Simulation summary

compound & space group & system & method & remark & result & experiment \\
\hline
PdGa(110) [P2₁3] on top of yttrium hexaboride (110) [Pm-3m] & - & - & r2SCAN+rVV10 & - & ideal work of separation 2.59 J/m^2; minimum atom–atom distance between film and substrate 2.25 Å; contact potential difference V_CPD 0.99 eV & - \\
trigonal ordered MoSe₁.₅S₀.₅ & #156 & point defect S_{Se}, Wyckoff 1a (0, 0, 0.62), at the chemical potential limit that most favors the defect & r2SCAN+rVV10 with HSE06 band edges & - & ΔH_f (E_F = E_VBM + E_g/2) -0.03 eV & - \\
tetragonal TiNi₉Zn₂ & #123 & - & DFT-r2SCAN & - & ε_1 at 633 nm -16; dielectric loss factor ε″ at 633 nm wavelength 27 & - \\
Ca3SnH2 & Cmcm & (350) surface & DFT-r2SCAN & - & surface energy per unit area 0.79 J/m^2 & - \\
monoclinic Rb₃Pb₂US₆ & #12 & - & r2SCAN+rVV10 & - & effective mass of electrons at an angle of 6° to the normal of the ab plane 2.8 mₑ; effective mass of electrons at an angle of 6° to the crystallographic a axis 5.0 mₑ; electron effective mass m_e* along the b direction 6.5 mₑ & - \\
CaMnF4 & P4/nbm & - & r2SCAN+U & - & computed electronic band gap 4.98 eV & - \\
LaIn4 & Imma & - & DFT-r2SCAN & metallic, and in good metals electrons carry most of the heat & Pugh's ratio B/G 2.18; P-wave velocity V_P 3.42 km/s; transverse wave speed c_T 1.83 km/s; average sound velocity 2.04 km/s; Debye temperature 203 K; minimum lattice contribution to the thermal conductivity 0.44 W m-1 K-1 & - \\
tetragonal Cu₃GaO₆ & #141 & - & DFT-r2SCAN & - & atomic volume 10.4 Å3/atom & - \\
orthorhombic Al₂VO₅ & #63 & (011) slab & r2SCAN+rVV10 & - & surface energy per unit area 1.16 J/m^2 & - \\
triclinic Cd₃₁SnSe₂₄S₈ & #1 & - & HSEsol & - & E_f -0.71 eV atom⁻¹ & - \\
orthorhombic ScZrIn₂ & #65 & - & DFT-r2SCAN & - & abs(C_Q) for Zr 19.4 MHz; highest NQR transition frequency for Zr 5.51 MHz; principal EFG component V_zz at the In site -14.7 ×10²¹ V/m²; quadrupole asymmetry parameter for indium 0.08; abs(C_Q) for In 275 MHz; highest NQR transition frequency for In 45.8 MHz & - \\
trigonal Sc₂C & #164 & - & DFT-r2SCAN & - & shear modulus μ 34 GPa; Young's modulus (Y) 91 GPa & - \\
monoclinic VSnS₃Se & #6 & constrained to the TaSnS₃Se lattice & PBEsol+DMFT & - & largest lasting magnetic moment of any d shell in the paramagnetic regime 0.871 μB; maximum instantaneous local moment of a d shell 1.924 μB; quasiparticle mass renormalization 1.761 & - \\
RbNdS2 & R-3m & - & r2SCAN+rVV10 and r2SCAN & - & Fröhlich polaron constant α of conduction electrons 2.09; electron polaron binding energy 73 meV; effective mass of the electron polaron 0.86 mₑ; α_h 2.54; polaron binding energy for holes 88 meV; hole polaron effective mass 1.5 mₑ & - \\
orthorhombic NbRh₆In₅ & #65 & - & DFT-r2SCAN & - & ω_p 3.60 eV; square root of the mean-square Fermi velocity 4.66 ×10⁵ m/s; λ × ρ_0 18.4 ×10⁻¹⁶ Ω m²; lowest plasma frequency ω_p 2.14 eV; largest principal value of ω_p 5.07 eV; resistivity–mean free path product along the best axis 9.68 ×10⁻¹⁶ Ω m² & - \\
Cr3S4-type FeTi₂S₄ & #12 & (001) slab, outermost layer S, subsurface Ti & DFT-r2SCAN & - & magnetic moment within the atomic spheres of the uppermost Ti atoms 0.20 μB; magnetic moment within the atomic spheres of the uppermost Fe atoms 3.06 μB & - \\
MgAg4Zn8 & Pmm2 & - & DFT-r2SCAN & - & interband imaginary permittivity ε″ at 3 eV 12; interband imaginary permittivity ε″ at 5 eV 2.6 & - \\
tetragonal YPd₄Au₈ & #139 & - & DFT-r2SCAN & - & spectral reflectance R(λ) at 450 nm 52 %; spectral reflectance R(λ) at 550 nm 54 %; spectral reflectance R(λ) at 633 nm 58 %; spectral reflectance R(λ) at 650 nm 59 % & - \\
Ti3GaC & Pmmm & - & DFT-r2SCAN & - & interband imaginary permittivity ε″ at 3 eV 15; interband imaginary permittivity ε″ at 5 eV 11 & - \\
hexagonal Y2O2S & P-3m1 & O vacancy, in the growth that favours it most & r2SCAN with HSE06 band edges & - & ΔH_f (E_F = E_VBM + E_g/2) -0.65 eV & - \\
monoclinic CaAuScSe₃ & #11 & hole-type charge carriers & HSE06+SOC & - & Seebeck coefficient α for a doping density of 1e+18/cm³ at 600 K 30 uV/K; Seebeck coefficient α for a doping density of 1e+19/cm³ at 600 K 212 uV/K; Seebeck coefficient α for a doping density of 1e+20/cm³ at 600 K 134 uV/K; Seebeck coefficient α for a doping density of 1e+21/cm³ at 600 K 5 uV/K & - \\
monoclinic Rh₆NiCu & #12 & - & MACE-MPA-0 (machine-learned potential) & - & atomic volume 13.6 Å3/atom & - \\
rock-salt LaSe & - & - & vdW-DF-cx & - & atomic volume 27.5 Å3/atom & volume = 27.60 Å³/atom (diffraction) \\
rhombohedral Pd₃InSb₈ & #148 & - & r2SCAN+rVV10 & - & abs(C_Q) for In 3.12 MHz; highest NQR transition frequency for In 0.521 MHz & - \\
tetragonal CoNi₄Al₅ & #123 & - & DFT-r2SCAN & - & principal EFG component V_zz at the Co site 0.57 ×10²¹ V/m²; quadrupole asymmetry parameter for cobalt 0.00; abs(C_Q) for Co 5.75 MHz; highest NQR transition frequency for Co 1.23 MHz & - \\
triclinic SrMgCr(PO₄)₂ & #2 & absolute temperature 300 K & r2SCAN+U & - & intragrain lattice thermal conductivity along b for a grain size of 100 nm 1.8 W m-1 K-1 & - \\
orthorhombic Ca₃SbP & #59 & - & DFT-HSE06 & - & optical permittivity ε_opt 7.97; index of refraction (n) 2.82; double refraction 0.091; below-gap reflectance 0.227; electronic part of the polarisability (α_el) 23.8 Å³ per formula unit & - \\
monoclinic Cs₉Fe₂O₈ & #15 & - & r2SCAN+U & - & mean Bader charge on cesium atoms 0.79 e; mean Bader charge on iron atoms 1.70 e; mean Bader charge on oxygen atoms -1.32 e & - \\
rhombohedral Li₃Ce₃PuS₈ & #166 & - & DFT-r2SCAN & - & Ce spin moment magnitude (with SOC) 0.85 μB; Pu spin moment magnitude (with SOC) 4.11 μB; total spin mag. moment incl. SO coupling 6.82 μB per formula unit & - \\
Mn2B & I4/mcm & O substituting for B, 12.5% O & r2SCAN-L & - & DOS near E_F (about ±0.4 eV) 1.017 states/eV per atom & - \\
monoclinic Zr₄C₃ & #12 & - & DFT-r2SCAN & - & plasma energy ħω_p 3.3 eV; rms electron speed at E_F 0.44 ×10⁶ m/s; density of states at the Fermi level for both spins 0.31 per eV per atom; λ_ep 0.32; transport EPC parameter 0.34; phonon energy at which the cumulative transport electron-phonon coupling reaches half its total 30 meV & - \\
bixbyite Y₂O₃ & - & vacancy-assisted diffusion of substitutional Be on Y sites, -4 charge state & DFT-HSE06 & The guest and the vacancy have formal charges of one sign, so they may repel, and be kept together only by the definition & migration barrier for 3D percolation 2.42 eV & - \\